DFT results

Q: What does hybrid DFT (HSE06) give for Na3Mn2SbO6 (C2/m)?
A: The length of lattice vector a is 5.499 Å, the length of lattice vector b is 9.493 Å, the c-axis lattice parameter is 5.719 Å, the mass per unit volume is 4.668 g cm⁻³, the nearest-neighbor distance averaged over all atoms is 2.132 Å and the β angle of the conventional unit cell is 109.0 °.
Experiment gives it a = 5.49, b = 9.484, c = 5.711 Å (298 K, powder X-ray diffraction, on the paper's own axes).